- trigonal CsFeUO$_5$ in P$\bar{3}$m1, #164: DFT-PBEsol maximum on-site magnetic moment 3.14 Bohr magnetons, net magnetization 0.00 T, FM stabilisation energy against the most favourable competing order -290 meV per magnetic atom
- monoclinic CaFeMo$_2$O$_8$ in P2/c, #13: r²SCAN+U (remark: the magnetic order is undecided) maximum on-site magnetic moment 3.41 Bohr magnetons, net magnetization 0.33 T
- rhombohedral Ti$_5$CuAlC$_3$ in R3m, #160: DFT (r2SCAN) maximum on-site magnetic moment 0.12 Bohr magnetons, net magnetization 0.06 T, absolute spin polarisation at the Fermi level 16 %, FM stabilisation energy against the most favourable competing order 5 meV per magnetic atom
- monoclinic TiV$_2$Ni$_4$Pt$_3$ in Cm, #8: DFT (r2SCAN) maximum on-site magnetic moment 1.01 Bohr magnetons, net magnetization 0.00 T, absolute spin polarisation at the Fermi level 0.0 %, FM stabilisation energy against the most favourable competing order -13.7 meV per magnetic atom
- orthorhombic K$_2$NiS$_2$ in Ibam, #72: r²SCANh maximum on-site magnetic moment 1.51 Bohr magnetons, net magnetization 0.00 T, FM stabilisation energy against the most favourable competing order -18 meV per magnetic atom
- HfCrB4 in Cmmm: DFT (r2SCAN) maximum on-site magnetic moment 1.20 Bohr magnetons, net magnetization 0.00 T, absolute spin polarisation at the Fermi level 0.0 %, FM stabilisation energy against the most favourable competing order -14.6 meV per magnetic atom
- trigonal NaEuGaF$_6$ in P3, #143: r²SCAN+rVV10 (remark: the magnetic order is undecided) maximum on-site magnetic moment 6.77 Bohr magnetons, net magnetization 0.75 T, FM stabilisation energy against the most favourable competing order 1 meV per magnetic atom
- triclinic Fe$_2$InCrS$_6$ in P$\bar{1}$, #2: DFT (r2SCAN) (remark: the magnetic order is undecided) maximum on-site magnetic moment 3.40 Bohr magnetons, net magnetization 0.17 T, FM stabilisation energy against the most favourable competing order -258 meV per magnetic atom
- triclinic Na$_2$V$_5$O$_{10}$ in P1, #1: r²SCAN+U (remark: the magnetic order is undecided) maximum on-site magnetic moment 1.36 Bohr magnetons, net magnetization 0.39 T, FM stabilisation energy against the most favourable competing order 0.0 meV per magnetic atom
- trigonal RbCu$_3$PdO$_6$ in P$\bar{3}$m1, #164: DFT (r2SCAN) (remark: the magnetic order is undecided) maximum on-site magnetic moment 0.43 Bohr magnetons, net magnetization 0.12 T, absolute spin polarisation at the Fermi level 100 %, FM stabilisation energy against the most favourable competing order 0.0 meV per magnetic atom
- L21 Co$_2$VSi: DFT (r2SCAN) maximum on-site magnetic moment 1.20 Bohr magnetons, net magnetization 0.78 T, absolute spin polarisation at the Fermi level 100 %, FM stabilisation energy against the most favourable competing order 99 meV per magnetic atom
- tetragonal iron hemiboride in I4/mcm, #140: DFT (r2SCAN) maximum on-site magnetic moment 2.45 Bohr magnetons, net magnetization 1.97 T, absolute spin polarisation at the Fermi level 58 %, FM stabilisation energy against the most favourable competing order 164.5 meV per magnetic atom [experimental value: ordered moment 1.9 μB (tetragonal CuAl2-type, for Fe), saturation magnetisation 1.596 T (tetragonal, 293 K)]
- ZrV2H3 in R3m: DFT (r2SCAN) (remark: the magnetic order is undecided) maximum on-site magnetic moment 0.32 Bohr magnetons, net magnetization 0.00 T, absolute spin polarisation at the Fermi level 0.0 %, FM stabilisation energy against the most favourable competing order -1 meV per magnetic atom
- rhombohedral Rb$_2$AgFeCl$_6$ in R$\bar{3}$m, #166: r²SCAN+rVV10 maximum on-site magnetic moment 3.98 Bohr magnetons, net magnetization 0.00 T, FM stabilisation energy against the most favourable competing order -25 meV per magnetic atom
- VO in R-3m: PBE+U maximum on-site magnetic moment 2.15 Bohr magnetons, net magnetization 0.00 T, FM stabilisation energy against the most favourable competing order -399 meV per magnetic atom
- Zr2CrCd3 in Pc: DFT-PBE maximum on-site magnetic moment 3.66 Bohr magnetons, net magnetization 0.00 T, absolute spin polarisation at the Fermi level 0.0 %, FM stabilisation energy against the most favourable competing order -278 meV per magnetic atom